DFT results

LaPd<sub>2</sub>Sb<sub>2</sub> in P4/nmm
functional: r²SCAN
mean atomic volume: 23 Å^3/atom

indium in I4/mmm, at a pressure of 4 GPa
functional: GGA-PBEsol
mean atomic volume: 24 Å^3/atom
lab value: In (I4/mmm) at ambient pressure: volume 26.14 Å³/atom (diffraction)

YCoSi2 in Cmcm
functional: r²SCAN+rVV10
mean atomic volume: 16 Å^3/atom

FeZrCl<sub>6</sub> in C2/c
functional: r²SCAN+U+rVV10
mean atomic volume: 25 Å^3/atom
lab value: FeZrCl6 (P-31c): volume 25.20 Å³/atom (diffraction)

3C-SiC in F-43m
functional: PET-OMAD-S (machine-learned potential)
mean atomic volume: 10 Å^3/atom
lab value: volume 10.35 Å³/atom (diffraction)

RbCuHfSe<sub>3</sub> in Cmcm
functional: GGA-PBE
mean atomic volume: 26 Å^3/atom

Ca2BiVO6 in Cmc21
functional: r²SCAN
mean atomic volume: 15 Å^3/atom

CuPt-ordered In<sub>0.5</sub>Ga<sub>0.5</sub>P in R3m
functional: GFN1-xTB (tight binding)
mean atomic volume: 24 Å^3/atom